First-principles data

Crystal  Space group  Case  Method  Remark  Result  expt.
CO2  Pnma  at 1 GPa  rev-vdW-DF2  -  mean electron mass 0.82 m_e  -
Ni4Be4P  R3m  (11-20) surface, no spin  PBEsol  -  surface energy 2.1 J/m2  -
CsGdCdSe3  No. 63  -  rVV10  -  energy of formation -1.4 eV/atom  -
C8H6Se2  No. 14  at 2 GPa  HSE06+D3  -  theoretical band gap 3.1 eV  -
Eu2Tc2O7  No. 227  -  HSE06  -  theoretical band gap 0.8 eV  -
Ca6Bi3O2  No. 139  -  r2SCAN+rVV10  -  elastic constant (C11) 68.4 GPa; elastic constant (C12) 52.9 GPa; elastic constant (C13) 29.2 GPa; elastic constant (C33) 86.7 GPa; elastic constant (C44) 21.0 GPa; elastic constant (C66) 47.8 GPa  -
Zn2TeS  No. 122  -  r2SCANh  -  electronic permittivity 6.41; lowest optical vibration at Γ 71 cm⁻¹; highest vibration at Γ, with the longitudinal shift 321 cm⁻¹  -
In2Bi  No. 69  -  r2SCAN+rVV10  -  states at Fermi level with spin-orbit coupling 0.43 per eV per atom  -
MgCdTeSe  No. 160  -  derived from AMSET without the carriers' screening of phonons (r2SCAN's bands fitted to HSE06's, with spin-orbit coupling), and from the phonons' Boltzmann equation (r2SCAN+rVV10)  -  peak figure of merit with holes at 600 K for the lattice scaled from 300 K 0.129  -
AgTlSSe  No. 24  -  CAM-B3LYP  -  theoretical smallest direct gap 2.439 eV  -
SrNiC2  No. 38  -  r2SCAN shifted to the HSE06 gap  -  theoretical onset above band gap 0.61 eV; onset of direct absorption at 10 per μm 1.96 eV; direct absorption at 589 nm 25 per μm; efficiency of an ideal solar cell 0.5 μm thick by direct absorption 12.9 %  -
WNi3In2  P4/mmm  on the lattice of WNi3Mg2  PBEsol  -  lowest optical phonon at the zone centre (negative if imaginary) 83.18 cm⁻¹  -
SbN9  No. 148  at 4 GPa  PET-OMat-S+D3(BJ) (machine-learned potential)  -  lowest optical phonon at the zone centre (negative if imaginary) 72.99 cm⁻¹  -
Fe2Al3Si  Fd-3m  -  r2SCAN  -  rms displacement along one axis at 298 K (Fe) 0.062 Å; rms displacement along one axis at 298 K (Al) 0.074 Å; rms displacement along one axis at 298 K (Si) 0.070 Å  -
K3Na2TcO6  No. 12  -  r2SCAN  -  field gradient Vzz (Na) 1.06 ×10²¹ V/m²; field gradient's asymmetry (Na) 0.18; quadrupole coupling size (Na) 2.67 MHz; highest NQR line (Na) 1.34 MHz; field gradient Vzz (Tc) 0.83 ×10²¹ V/m²; field gradient's asymmetry (Tc) 0.12  -
MoP  No. 109  -  r2SCAN  -  vibrational free energy (50 K) 51 meV/atom; vibrational free energy (100 K) 50 meV/atom; vibrational free energy (200 K) 40 meV/atom; vibrational free energy (298 K) 22 meV/atom; vibrational free energy (600 K) -74 meV/atom; vibrational free energy (1000 K) -258 meV/atom  -
Fddd InOF(100) on I4/m Ga2Te5(101)  -  -  r2SCAN+rVV10  -  work of separation 1.15 J/m²; shortest distance across 1.89 Å; interface dipole 1.42 eV  -
Mg2Ir5B2P  P4/mbm  -  r2SCAN  -  interband ε2 (0.5 eV) 24; interband ε2 (0.75 eV) 26; interband ε2 (1 eV) 22; interband ε2 (1.25 eV) 16; interband ε2 (1.5 eV) 15; interband ε2 (2 eV) 16  -
La2CrCu3P4  No. 115  on the lattice of La2CrIr3P4  PBEsol  doubtful  density of states within about 0.2 eV of the Fermi level 0.457 states/eV per atom  -
15R-SiC  -  conduction electrons  r2SCAN + spin-orbit coupling  -  highest power factor over relaxation time (300 K) 8.5 ×10¹⁰ W/(m K² s); highest power factor over relaxation time (600 K) 23 ×10¹⁰ W/(m K² s); highest power factor over relaxation time (900 K) 40 ×10¹⁰ W/(m K² s)  -
TiNbPt3Al3  No. 25  -  LDA  -  theoretical band gap 0.0 eV  -
YNbFe10  No. 47  -  r2SCAN  -  magnetisation 1.59 T; spin polarisation at Fermi level -44 %  -
Nb4Ni2N  No. 227  -  r2SCAN  -  mean on site force constant (Nb) 226 N/m; mean on site force constant (Ni) 136 N/m; mean on site force constant (N) 252 N/m  -
cinnabar CdTe  -  +1.2% biaxial strain in the (10-10) plane  PET-MAD-S 1.6 (machine-learned potential)  -  volume 32 Å³/atom  unstrained CdTe (F-43m): volume 34.01 Å³/atom (diffraction)
Ba2TeBr2F  Ibam  -  r2SCAN+rVV10  -  field gradient Vzz (Ba) 6.07 ×10²¹ V/m²; field gradient's asymmetry (Ba) 0.62; quadrupole coupling size (Ba) 34.6 MHz; highest NQR line (Ba) 18.4 MHz; field gradient Vzz (Te) 78.7 ×10²¹ V/m²; field gradient's asymmetry (Te) 0.05  -
Bi4V2O11  No. 8  mobile holes (h⁺)  r2SCAN + spin-orbit coupling  -  highest power factor over relaxation time (300 K) 6.4 ×10¹⁰ W/(m K² s); highest power factor over relaxation time (600 K) 12 ×10¹⁰ W/(m K² s); highest power factor over relaxation time (900 K) 13 ×10¹⁰ W/(m K² s)  -
Na2LiInBr2Cl4  P1  -1.6% uniaxial strain along [100]  HSE06  -  theoretical smallest direct gap 4.685 eV  -
Ba3Pt2Sb3  No. 63  -  r2SCAN+rVV10  -  resistivity times mean free path along worst axis 64.8 ×10⁻¹⁶ Ω m²  -
Ni14GaSi  No. 123  -  r2SCAN  -  field gradient Vzz (Ga) -0.29 ×10²¹ V/m²; field gradient's asymmetry (Ga) 0.00; quadrupole coupling size (Ga) 1.20 MHz; highest NQR line (Ga) 0.601 MHz; field gradient Vzz (Si) -0.26 ×10²¹ V/m²; field gradient's asymmetry (Si) 0.00  -
La2PdSi2  No. 12  -  r2SCAN  -  field gradient Vzz (Pd) 17.6 ×10²¹ V/m²; field gradient's asymmetry (Pd) 0.13; quadrupole coupling size (Pd) 281 MHz; highest NQR line (Pd) 83.9 MHz  -
Zn2GaAl  No. 12  -  PET-MAD-S 1.6 (machine-learned potential)  -  lowest optical phonon at the zone centre (negative if imaginary) 54.07 cm⁻¹  -
C12H12N2Te2  No. 2  +2.4% uniaxial strain along [001]  LDA  -  theoretical band gap 1.2 eV  -